First-principles data

SrLiCu₂ (R3̄m) / MACE-MPA-0 (machine-learned potential) / ΔHf -0.05 eV atom⁻¹
Gd3MgAlS7 (P63), at 600 K / r2SCAN meta-GGA / a-axis lattice thermal conductivity 0.87 W/(m K) / b-direction phonon thermal conductivity kph 0.87 W/(m K) / lattice thermal conductivity along the c axis 1.4 W/(m K)
LiSrAs (Pnma), at 600 K / r2SCAN meta-GGA / phonon frequency below which 50% of the heat is carried for a grain size of 100 nm 62 cm-1 / phonon frequency below which 90% of the heat is carried for a grain size of 100 nm 120 cm-1
C₁₄H₁₈Cl₂N₆O₆ (P1̄) / r²SCAN+rVV10 shifted to the HSE06 gap / refractive index at 589 nm in a direction 52° from the a axis 1.49 / index of refraction at 589 nm for light polarized 39° from the c-axis 1.86 / refractive index n at 31° from [010] (λ = 589 nm) 1.86
SrPt₂Al₅ (Immm) / r2SCAN meta-GGA / K0 88 GPa
LiRhZrO4 (Imma) / r²SCAN shifted to the HSE06 gap / direct-transition absorption onset at α = 1 × 10⁴ cm⁻¹ 3.73 eV / calculated optical absorption onset relative to Eg 0.70 eV / direct-transition absorption onset at α = 10 × 10⁴ cm⁻¹ 3.98 eV / α_direct at λ = 589 nm 0.00 per μm / ideal solar cell efficiency for a 0.5 μm thick absorber with direct absorption only 0.5 %
GdMnO₃ (Pnma) / optB86b-vdW / volume 11.4 Å³ per atom [measured: volume 11.59 Å³/atom (diffraction)]
SrLaSn6 (R-3m) / r2SCAN meta-GGA / ε2^inter(0.5 eV) 141 / ε2^inter(0.75 eV) 83 / ε2^inter(1 eV) 53 / ε2^inter(1.25 eV) 39 / ε2^inter(1.5 eV) 30 / ε2^inter(2 eV) 21